Calculated properties

Formula & Space group & System & Method & Remark & Result & experiment \\
\hline
Ba$_2$TeO$_5$ & C2/c, #15 & hole-type charge carriers & r2SCAN+SOC & The holes are so heavy that they may hop rather than move in bands, which the calculation assumes & Seebeck coefficient α for a doping density of 1e+18/cm³ at 900 K 861 μV K⁻¹; Seebeck coefficient α for a doping density of 1e+19/cm³ at 900 K 662 μV K⁻¹; Seebeck coefficient α for a doping density of 1e+20/cm³ at 900 K 464 μV K⁻¹; Seebeck coefficient α for a doping density of 1e+21/cm³ at 900 K 266 μV K⁻¹ & - \\
gamma-MoC & P$\bar{6}$m2, #187 & ε$_{biax}$ = +2% in the (0001) plane & PET-OMAD-S (machine-learned potential) & - & lowest Γ-point phonon frequency excluding acoustic modes (imaginary reported as negative) 556.9 cm^-1 & - \\
GaMg$_3$Ba & P2$_1$/m, #11 & - & DFT-r2SCAN & - & Mg–Ga nearest-neighbor distance 2.80 Å; Ba–Ga nearest-neighbor distance 3.41 Å & - \\
GaLa$_3$O$_6$ & Cmc2$_1$, #36 & - & r2SCANh & - & magnetization M 0.00 Bohr magnetons per atom & - \\
amorphous Si$_4$N$_2$O$_5$ & - & fluorine on the nitrogen site, average over sites & DFT-HSE06 & this method failed its lab check in oxides; a learned potential made the glass; HSE06 spreads holes too much in silica; only 2 of 6 sites gave a value & effective Hubbard correlation energy U of the defect in the +1 charge state -1.07 eV & - \\
Ti$_2$NAs & P6$_3$/mmc, #194 & neutral nitrogen monovacancy, 32-atom supercell, elemental reference states & r2SCAN+SOC & doubtful: it includes the strain energy of another functional's geometry & formation enthalpy 4.57 eV & - \\
LiKP$_2$O$_6$ & C2/c, #15 & - & DFT-r2SCAN & - & volume 14.0 Å3/atom & volume = 14.09 Å³/atom (diffraction) \\
IrTi$_4$ & I4/m, #87 & - & MACE-MPA-0 (machine-learned potential) & - & formation energy -0.46 eV/atom & - \\